Calculated properties

Calculations on FeV3S6 [P6322] with DFT (r2SCAN) yield a 3d-projected local density of states at the Fermi level per eV per iron atom of 0.49, a 3d-projected local density of states at the Fermi level per eV per vanadium atom of 0.96 and a 3p-projected local density of states at the Fermi level per eV per sulfur atom of 0.098.
Calculations on a Cl-for-S substitution in monoclinic HfS3 [P21/m] (site 2e, (x, y, z) = (0.74, 0.25, 0.45), μ limit with the lowest defect E_form) with r²SCAN+rVV10 with HSE06 band edges (remark: further charges may be stable) yield a midgap formation energy of 0.74 eV.
With DFT (r2SCAN), we obtain for orthorhombic La2Pt5Si [Imm2] a bandgap calculated with spin–orbit coupling (SOC) of 0.00 eV.
With TASK, we obtain for tetragonal Al2B3N5 [I-4m2] a computed Eg (direct) of 4.408 eV.
Calculations on rhombohedral SrIrZnSn [R3m] with DFT (r2SCAN) yield an electronic density of states at the Fermi level N(EF) of 0.25 per eV per atom.
Calculations on tetragonal Ti6IrCu [I4/mmm] with PET-MAD-S 1.6 (machine-learned potential) yield a lowest optical phonon frequency at Γ (imaginary shown as negative) of 83.77 cm^-1.
Calculations on the RhGe/GaSb(001) metal-semiconductor junction with DFT (r2SCAN) yield a specific interface energy γi of 0.68 J/m².
Calculations on monoclinic Na2CeTbSe4 [P2/m] with r²SCAN+rVV10 yield a volume of 26.3 Å³/atom.
Calculations on a random solid solution of DyCo0.25Ru0.75Si [Pnma] with DFT (r2SCAN) yield an E_form of -0.84 eV/atom.
Calculations on monoclinic Li2MgSiTe4 [C2/m] with r²SCAN+rVV10 yield a net magnetization of 0.00 μ_B/atom.
With r²SCAN+rVV10, we obtain for tetragonal Sr2MgGe2O7 [P-421m] a density ρ of 4.31 g/cm^3, a formation energy ΔEcp relative to the most competing phases of 3 meV atom⁻¹ and a cohesive energy of 5.44 eV/atom.
With r²SCAN+rVV10, we obtain for tetragonal Ba2CaTe2 [P4/mbm] a Vzz(Ba) of -4.78 ×10²¹ V/m², a η of the EFG at Ba of 0.83, an unsigned quadrupole coupling constant (QCC) of Ba of 27.3 MHz, a max. NQR freq. (Ba) of 15.1 MHz, a Vzz(Ca) of -2.63 ×10²¹ V/m² and a η of the EFG at Ca of 0.00.
With DFT (r2SCAN), we obtain for tetragonal KCoO2 [I-42d] a volume of 14.6 Å³/atom. As measured, KCoO2 (P4/nmm) has a volume of 14.36 Å³/atom (diffraction).
Calculations on monoclinic KYb(C2O4)2·4H2O [C2/c] with r²SCAN+rVV10 yield an Yb-projected spin moment magnitude from a calculation with spin-orbit coupling of 0.87 Bohr magnetons.
With DFT-PBEsol, we obtain for BaMg2SbBi [P3m1] (remark: without LO-TO splitting) a highest phonon wavenumber at q = 0 (without LO–TO splitting) of 232 cm^-1.
With DFT (r2SCAN), we obtain for orthorhombic ZrCrMn [Imma] a volume of 16.5 Å³/atom.
Calculations on orthorhombic Ca2Pb [Pnma] with hybrid DFT (HSE06) yield a computed E_LUMO − E_HOMO of 0.050 eV.
Calculations on orthorhombic SrLaAu2 [Amm2] with DFT (r2SCAN) yield a shortest Au–Au bond length of 3.10 Å, a dNN(Sr–Au) of 3.14 Å and a dNN(La–Au) of 3.19 Å.
Calculations on monoclinic CoPt7Ge2 [Cm] with DFT-PBEsol yield a lowest optical phonon frequency at Γ (imaginary shown as negative) of 43.85 cm^-1.
With r²SCAN+rVV10, we obtain for monoclinic La4As2N2Se [C2/m] a Vzz(As) of 28.1 ×10²¹ V/m², a η of the EFG at As of 0.13, an unsigned quadrupole coupling constant (QCC) of As of 211 MHz, a max. NQR freq. (As) of 106 MHz, a Vzz(N) of 0.74 ×10²¹ V/m² and a η of the EFG at N of 0.66.
Calculations on Cs2NiBr5 [I4mm] with DFT-PBEsol yield a bulk modulus K of 11 GPa.
Calculations on TiNb4Sn [Cmmm] with DFT (r2SCAN) yield a stiffness matrix element C44 of 43.9 GPa, a stiffness matrix element C55 of 73.4 GPa and a stiffness matrix element C66 of 66.7 GPa.
With DFT (r2SCAN), we obtain for tetragonal CrFeRh14 [P4/mmm] a magnetisation μ0M of 0.042 T and a degree of spin polarisation at the Fermi energy of 2 %.
With DFT (r2SCAN), we obtain for triclinic Ta2NbO8 [P-1] a bulk modulus K of 165 GPa.
Calculations on tetragonal Sr3Al2O6 [I4/mmm] with GW (G0W0@r²SCAN) yield a computed smallest direct band-gap energy Eg,dir of 4.74 eV, a VBM quasiparticle weight Z of 0.79, a QP weight at the CBM of 0.84, a bandgap calculated with spin–orbit coupling (SOC) of 4.54 eV and a computed spin-orbit-corrected direct band-gap energy of 4.74 eV. In experiments on Sr3Al2O6 (Pa-3), the band gap is 6.3 eV.
Calculations on rhombohedral Zr5ReOs4 [R-3m] with DFT-PBEsol yield a density ρ of 13.58 g/cm^3 and an electronic DOS g(EF) of 0.26 per eV per atom.
With hybrid DFT (HSE06), we obtain for Tl2BaPuCl8 [P2/m] a computed smallest direct band-gap energy Eg,dir of 1.07 eV.
With DFT (r2SCAN), we obtain for a small electron polaron in triclinic Hf3ZrO8 [P-1] a trapping energy of 0.29 eV, a level position below the CBM of 1.00 eV and a structural distortion energy ΔE_dist of 0.71 eV.
Calculations on a (0001)-oriented rhombohedral YbNi3 surface [R-3m] (Yb termination above 3 Ni) with DFT (r2SCAN) yield a vacuum work function of 2.28 eV.
With hybrid DFT (HSE06), we obtain for HfSiC2 [Pmc21] a computed Eg of 1.03 eV.
Calculations on Ta2Cr2C3 [C2/m] with DFT (r2SCAN) yield a bulk modulus K of 222 GPa.
Calculations on La3BiO7 [Cmcm] with DFT (r2SCAN) yield a LTC in the direction of easiest heat flow at 300 K from the phonon Boltzmann equation at the r2SCAN level of 4.30 W/(m K).